First-principles data

Ti3O (P-31c, trigonal) was studied in r2SCAN, where its zero-point volume expansion equals 0.59 % of volume, its average atomic volume at 300 K equals 13.63 Å³ per atom, its theoretical density at a temperature of 300 K equals 4.86 g/cm^3, its B_static equals 165 GPa, its bulk modulus of elasticity at 0 K equals 162 GPa and its bulk modulus of elasticity at 300 K equals 160 GPa. When it is measured, the volume is 13.72 Å³/atom (diffraction).
Ta4Co2N (Fd-3m, cubic) was studied in r2SCAN, where its zero-point volume expansion equals 0.32 % of volume, its average atomic volume at 300 K equals 13.86 Å³ per atom, its theoretical density at a temperature of 300 K equals 14.65 g/cm^3, its B_static equals 257 GPa, its bulk modulus of elasticity at 0 K equals 254 GPa and its bulk modulus of elasticity at 300 K equals 251 GPa.